Computed values

indium monophosphide (InP) | a fit to the RPA's screening (on r2SCAN's bands) | screening wavenumber 1.19 Å⁻¹
HgZnTe2 [#115], Nd(Hg) center | r2SCAN+rVV10 with HSE06 band edges (remark: 4f levels left out) | (+/0) charge transition level above the VBM 0.96 eV | donor ionization energy (+/0) 0.00 eV
TiVMnN [#107] | r2SCAN | partial DOS of Ti 3d states at EF per eV and Ti atom 0.74 | partial DOS of V 3d states at EF per eV and V atom 0.43 | partial DOS of Mn 3d states at EF per eV and Mn atom 0.41 | partial DOS of N 2p states at EF per eV and N atom 0.10
baddeleyite-type hafnium(IV) oxide | r2SCAN | B0 207 GPa [lab value: bulk modulus = 195 GPa (X-ray diffraction under pressure)]
CsNb6S8 [#174] | PBEsol | magnetic moment 0.00 μ_B/atom
RbMnBr2Cl [#166] | r2SCAN+U+rVV10 | Néel temperature TN 49 K | mean-field estimate of the ordering temperature 98 K | paramagnetic Curie–Weiss temperature -113 K | width of the magnon spectrum 11 meV | max. magnon speed 4.4 km s⁻¹ | minimum spin-wave velocity 2.6 km s⁻¹
GdYO2S [#156] | r2SCAN | magnetic moment 0.00 μ_B/atom
CuPt-ordered InAlP2 [#160], -2% biaxial strain parallel to (0001) | PET-OMat-S+D3(BJ) (machine-learned potential) | lowest q = 0 optical phonon frequency ν_opt (minus sign if imaginary) 62.48 1/cm | κl,avg (300 K) 32.69 W/m-K | lattice thermal conductivity κ⊥ (normal to c) at 300 K 35.06 W/m-K | phonon thermal conductivity along the c-axis at 300 K 27.95 W/m-K | directionally averaged lattice thermal conductivity at 300 K without isotope scattering 32.78 W/m-K